Experimental results

[measured] Mn3Al10 (P63/mmc, Z = 2): cell volume V = 389.2 Å³, or 14.97 Å³ per atom
[measured] LaGeBO5 (P31, 24 atoms per cell, diffraction): cell volume V = 293.6 Å³, or 12.23 Å³ per atom
[measured] IrPb (NiAs type, P63/mmc, Z = 2, 298 K): cell volume V = 76.86 Å³, or 19.21 Å³ per atom
[measured] NiAs2 (Pa-3, Z = 4, diffraction): cell volume V = 192.1 Å³, or 16.01 Å³ per atom
[measured] SrPtPb (Pnma, Z = 4, Guinier powder X-ray diffraction): cell volume V = 302.2 Å³, or 25.18 Å³ per atom
[measured] ErMnO3 (hexagonal YMnO3 type, P63cm, 30 atoms per cell): cell volume V = 370.5 Å³, or 12.35 Å³ per atom
[measured] UAsTe (UGeTe type, I4/mmm, 12 atoms per cell, X-ray diffraction): cell volume V = 297.6 Å³, or 24.80 Å³ per atom
[measured] TlMo6O17 (trigonal, P-3m1, 24 atoms per cell): cell volume V = 375.2 Å³, or 15.63 Å³ per atom
[measured] LuGa3 (Pm-3m, Z = 1, diffraction): cell volume V = 72.46 Å³, or 18.11 Å³ per atom
[measured] ZnBaNd2S5 (tetragonal, I4/mcm, Z = 4): cell volume V = 836.6 Å³, or 23.24 Å³ per atom
[measured] MgCu2 (Fd-3m, 24 atoms per cell, diffraction): cell volume V = 341.5 Å³, or 14.23 Å³ per atom
[measured] CuH12C6N4Cl2O4 (P21/c, Z = 2, 100 K, diffraction): cell volume V = 582.9 Å³, or 10.05 Å³ per atom
[measured] NaAuF4 (I4/mcm, Z = 4, powder diffraction): cell volume V = 333.7 Å³, or 13.90 Å³ per atom
[measured] Mn2As (Cu2Sb type, P4/nmm, 6 atoms per cell): cell volume V = 89.3 Å³, or 14.88 Å³ per atom
[measured] K2PAu (Cmcm, Z = 4, diffraction): cell volume V = 446.4 Å³, or 27.90 Å³ per atom
[measured] KNpAgS3 (Cmcm, 24 atoms per cell, 296 K, diffraction): cell volume V = 591.6 Å³, or 24.65 Å³ per atom